Calculated properties

Ba3CaIrO6 (R-3c) was studied in DFT-HSE06, where its ε_∞ equals 4.36, its refractive index (RI) equals 2.09, its optical birefringence equals 0.045, its sub-gap reflectivity R equals 0.124 and its high-frequency polarizability α_∞ equals 22.5 Å³ per formula unit.

Measurements on TeO2 (P41212) find a refractive index of 2.35. Measurements on TeO2 (alpha, tetragonal paratellurite, P41212) find an electronic permittivity of 5.38 (single crystal, along c, 300 K, FT-IR reflectance). Measurements on TeO2 (tellurite, Pbca) find a size of the birefringence of 0.35 (single crystal, at 671 nm). γ-tellurium dioxide was studied in DFT-HSE06, where its ε_∞ equals 4.33, its refractive index (RI) equals 2.08, its optical birefringence equals 0.107, its sub-gap reflectivity R equals 0.123 and its high-frequency polarizability α_∞ equals 5.97 Å³ per formula unit.